First-principles data

formula	space group	case	method	remark	result	observed
Cd4ZnS4Se	Imm2, no. 44	Hg_{Cd} center (site 4 of 4), 1 in 12	PET-OMAD-S+D3(BJ) (machine-learned potential)	-	substitution energy 0.88 eV	-
Nb2Ru3In	P4/mmm	neutral Nb-on-In antisite, 24-atom cell, from the pure elements	HSE06	doubtful: it includes the strain energy of another functional's geometry	defect formation energy 0.71 eV	-
KTa0.25Nb0.75O3/PbHfO3 on PbHfO3(001)	-	-	a dielectric-dependent hybrid+SOC	this method failed a lab check: barrier for electrons	electron barrier from the first layer into the second 1.119 eV	-
GaAlO3	R-3, no. 148	temperature: 300, bands: hse06, carriers: electrons, doping: 19	derived from HSE06 and from r²SCAN's bands fitted to HSE06's (with spin-orbit coupling)	-	calculated band gap with spin-orbit coupling 6.04 eV	GaAlO3 (alloy, R-3c): band gap 6.45 eV (film, XPS energy-loss onset)
zircon-type HfSiO4	-	N_{O}-Ti_{Hf} associate	PBE0	-	transition level above valence band (+3/+2) 1.56 eV; transition level above valence band (+2/+1) 1.71 eV; transition level above valence band (+1/0) 2.22 eV; transition level above valence band (0/-1) 2.61 eV; transition level above valence band (-1/-2) 5.24 eV; transition level above valence band (-2/-3) 7.49 eV	-
CsNaMnSe3	P21/m, no. 11	-	HSE06	-	calculated gap of one spin 2.78 eV	-
Sr2Cr2F10·H2O	Cmce, no. 64	-	r²SCAN+U	-	electrons per atom (filled shells, Cr 3d) 3.9; band centre from the valence band top (filled shells, Cr 3d) -1.99 eV; electrons per atom (filled shells, O 2p) 5.0; band centre from the valence band top (filled shells, O 2p) -4.49 eV; electrons per atom (filled shells, H 1s) 0.3; band centre from the valence band top (filled shells, H 1s) -7.44 eV	-
CaCo2P2	I4/mmm, no. 139	-	r2SCAN	-	density 5.19 g/cm³; energy above competing phases -42 meV/atom; cohesive energy 4.52 eV/atom; states at Fermi level 0.44 per eV per atom	-
BaDyFe2O5	Pmma	-	r²SCAN+U	-	electrons per atom (filled shells, Ba 5p) 5.9; band centre from the valence band top (filled shells, Ba 5p) -12.65 eV; electrons per atom (filled shells, Dy 5d) 1.2; band centre from the valence band top (filled shells, Dy 5d) -4.36 eV; electrons per atom (filled shells, Fe 3d) 6.0; band centre from the valence band top (filled shells, Fe 3d) -4.84 eV	-
Ba2CaBi2CuF14	C2/c, no. 15	-	r²SCAN+U	-	energy of formation -3.21 eV/atom	-
ordered GaP0.5Sb0.5	Pmc21, no. 26	on the lattice of Al2PSb	CAM-B3LYP	-	calculated band gap 3.29 eV	-
Sr2Sb2O2S3	C2/m, no. 12	-	HSE06	-	electronic permittivity 7.51; refractive index 2.74; birefringence 1.140; reflectance below the gap 0.217; electronic polarisability 32.4 Å³ per formula unit	-